BiLiYb (LiSnY type, P63mc, 24 atoms per cell, powder) by measurement -> unit-cell volume 609 Å³
ScPt3 (Pm-3m, Z = 1, diffraction) by measurement -> unit-cell volume 62 Å³
ErCuTe2ClO6 (P21/c, 44 atoms per cell, 293 K, diffraction) by measurement -> unit-cell volume 722 Å³
K3Ni2O4 (Cmcm, 36 atoms per cell, diffraction) by measurement -> unit-cell volume 577 Å³
Ta (bcc, Im-3m, 2 atoms per cell) by measurement -> unit-cell volume 36 Å³
V3Ge (Pm-3n, 8 atoms per cell, powder) by measurement -> unit-cell volume 108 Å³
SbRh (Pnma, Z = 4, diffraction) by measurement -> unit-cell volume 146 Å³
CdH2C2SIN3 (Pbcn, Z = 8, 293 K, diffraction) by measurement -> unit-cell volume 1320 Å³